rVV10 predicts that B2 ScRu (space group Pm-3m) has an energy of formation of -0.55 eV per atom. Experiment gives ScRu (Pm-3m) a formation enthalpy of -89 kJ/mol (by direct synthesis calorimetry).